DFT results

[DFT-r2SCAN] SrCuO2(O2) (P-1): one-dimensional r.m.s. amplitude of vibration of strontium atoms at 0 K = 0.042 Å, one-dimensional r.m.s. amplitude of vibration of copper atoms at 0 K = 0.041 Å, one-dimensional r.m.s. amplitude of vibration of oxygen atoms at 0 K = 0.063 Å
[r²SCAN0] Sb6S2Se4Te3 (P1, #1), neutral S vacancy (V_S) (site 1 of 2), 30-atom supercell: calculated widest gap in the density of states around EF = 1.071 eV, calculated E_gap (HOMO-LUMO) = 1.071 eV
[r²SCAN+rVV10] C16H12N6O6 (P2_1/c, #14): m*_DOS (electrons) = 7.0 m_e, conduction band effective density of states Nc at room temperature = 4.6e+20 per cm³, energy distance from the lowest conduction band to the next = 0.00 eV, effective mass (holes) = 3.3 m_e, valence band DOS mass = 5.6 m_e, valence band effective density of states Nv at room temperature = 3.3e+20 per cm³
[DFT-r2SCAN] SnZnSc2 (P4/mmm, #123): 450 nm reflectance = 48 %, 550 nm reflectance = 44 %, 633 nm reflectance = 43 %, 650 nm reflectance = 43 %
[r²SCAN with HSE06 band edges] a-Al2O3–Ta3Pt interface (remark: a learned potential made the glass; doubtful): p-type barrier height = 4.382 eV
[r²SCAN+rVV10] KSeH (P21/m): hole effective mass mh* at 17° to the [10−1] axis = 1.2 m_e, hole effective mass perpendicular to that direction = 1.7 m_e
[DFT-r2SCAN] Sr2Zr3O8 (C2/m), at 300 K: median mean free path Λ of thermal energy carriers = 55 nm, median vg of heat-carrying phonons = 3.0 km/s, median relaxation time of heat-carrying phonons = 16 ps
[r²SCAN+D3(BJ)] Al2Mg3P4 (C2/c, #15): V/N = 19.3 Å³ per atom
[r²SCAN with HSE06 band edges] rutile SnO2 (P4_2/mnm, #136), Na-on-Sn substitution (Na_Sn), at the defect's most favorable μ limit (remark: further charges may be stable): defect formation energy ΔHD,q (q = 0, EF = EV) = 7.01 eV, defect formation energy ΔHD,q (q = -1, EF = EV) = 8.00 eV, defect formation energy ΔHD,q (q = -2, EF = EV) = 9.41 eV, defect formation energy ΔHD,q (q = -3, EF = EV) = 11.51 eV
[r²SCAN+rVV10] TaFeSe3 (P2_1/m, #11): DOS(EF) = 0.097 per eV per atom
[r²SCAN+U+rVV10] CuMnO2 (C2/m): V/N = 11.4 Å³ per atom; vs expt.: volume = 11.38 Å³/atom (diffraction)
[HISS] Ti2NbHfO8 (Cmmm, #65), (010) facet, 10.0 Å thick layer: max. atomic spin moment ms = 0.700 Bohr magnetons
[PBEsol+DMFT] Co4CaSrGe4 (Cmmm, #65): largest local d moment surviving at long times in the paramagnet = 0.137 Bohr magnetons, largest instantaneous d-shell magnetic moment = 1.395 Bohr magnetons, quasiparticle mass enhancement = 1.292
[DFT-r2SCAN] cubic ZrMnF6, +1% equibiaxial strain in (001), other strain components zero: wavenumber of the lowest-lying optical phonon at the Brillouin zone centre (negative if imaginary) = 36.81 cm-1
[DFT-HSE06] In2Ni3Te2 (R-3m, #166): mean density of states in a window of roughly ±0.2 eV centred on EF = 0.369 states/eV per atom
[DFT-r2SCAN] AlPtPr (Pnma, #62): bare plasma frequency ωpl = 3.10 eV, rms electron group velocity at EF = 3.58 ×10⁵ m/s, ρ0λ product = 20.9 ×10⁻¹⁶ Ω m², ωp,min = 2.57 eV, largest intraband plasma frequency = 3.43 eV, ρλ along the most favorable axis = 18.0 ×10⁻¹⁶ Ω m²
[r²SCAN+U+rVV10] MnK2I2Br2 (C2/m, #12): hull distance = 52 meV/atom, mass density = 3.70 g/cm^3, formation energy per atom including spin-orbit coupling = -1.453 eV per atom
[r²SCAN + spin-orbit coupling] Rb2Te5 (C2/m, #12), electrons (remark: The undoped crystal's own electrons and holes change the coefficient by 10 μV/K or more up to 10¹⁸ per cm³ at 600 K and up to 10¹⁹ at 900 K, and the second set's often at heavier doping and lower temperature too. Those values hang on the gap, and on giving electrons and holes the same relaxation time. r2SCAN usually makes a gap too narrow. HSE06 gives these bands a gap of 0.76 eV): maximum power factor per unit relaxation time (PF/τ) at room temperature = 36 ×10¹⁰ W/(m K² s), maximum power factor per unit relaxation time (PF/τ) at 600 K = 78 ×10¹⁰ W/(m K² s), maximum power factor per unit relaxation time (PF/τ) at 900 K = 110 ×10¹⁰ W/(m K² s)
[r²SCAN+rVV10] PdIrLa4Te2 (P2/m, #10): formation energy = -1.28 eV per atom
[DFT-r2SCAN] Al4Ga3MgBa2 (P-4m2, #115): principal EFG component Vzz at the Ba site = 4.74 ×10²¹ V/m², Ba-site field-gradient asymmetry parameter = 0.87, abs(CQ) for Ba = 27.0 MHz, highest-frequency Ba NQR line = 15.1 MHz, principal EFG component Vzz at the Mg site = -1.78 ×10²¹ V/m², Mg-site field-gradient asymmetry parameter = 0.00
[MACE-MPA-0 (machine-learned potential)] Cd5SeTe4 (I-4m2, #119): formation energy = -0.51 eV per atom
[DFT-r2SCAN] ZrCa2Si4O12 (P2_1/m, #11), (010) facet, terminated by a half-occupied layer of CaZr, with 2 O beneath, from the bulk band edges: E_vac − E_VBM = 6.14 eV
[DFT-r2SCAN] Ho3Tl5 (Cmcm): DOS(EF) = 0.48 per eV per atom
[DFT-r2SCAN] Ca4Sr3Ba (Pmn2_1, #31): elastic constant C11 = 31.5 GPa, elastic constant C12 = 6.4 GPa, elastic constant C13 = 3.8 GPa, elastic constant C22 = 19.8 GPa, elastic constant C23 = 13.5 GPa, elastic constant C33 = 21.8 GPa